Experiment gives ScB2 (P6/mmm) at ambient pressure a band gap of 0 eV (a metal, no gap). According to PBEsol, AlB2-type ScB2 (pressurized to 10 GPa) has a computed band gap of 0.0 eV.

At the LDA level, CdPbSe2 in P-4m2 shows a computed band gap of 0.6 eV.

According to r2SCAN+rVV10, orthorhombic Fr3SnBr5 in Pnma has a computed band gap of 3.4 eV.

At the HSE06 with spin-orbit coupling level, monoclinic Na2YBiS4 in C2 shows a computed band gap of 0.6 eV.

Experimentally, GaP0.5As0.5 (alloy, F-43m) has a band gap of 2.0 eV (300 K). According to HSE03, trigonal ordered GaP0.5As0.5 in P3m1 has a computed band gap of 1.4 eV.

According to PBE, TaReMoP3 in P-6 has a computed band gap of 0.0 eV.

According to HSE06, orthorhombic AlOBr in Pca2_1 has a computed band gap of 4.4 eV.

Experimentally, In0.5Al0.5P (alloy, F-43m) has a smallest direct gap of 2.69 eV (film, 5 K). According to PBEsol, tetragonal ordered In0.5Al0.5P in P-4m2 (at the lattice parameters of GaAlP2) has a computed band gap of 1.3 eV.

At the r²SCAN level, tetragonal LuVSe4 in I4_1/amd shows a computed band gap of 0.5 eV.

According to r²SCAN, tetragonal ZnGa2SnAs4 in I-42m has a computed band gap of 0.6 eV.

Experiment gives unstrained TiO2 (rutile, P42/mnm) a band gap of 3.03 eV. According to GW (G0W0@PBE), rutile (TiO2) (-0.75% (001) biaxial strain) has a computed band gap of 3.2 eV.

Measurements on In (I4/mmm) at ambient pressure find a band gap of 0 eV (a metal, no gap). At the PBEsol level, face-centered tetragonal In (pressurized to 2 GPa) shows a computed band gap of 0.0 eV.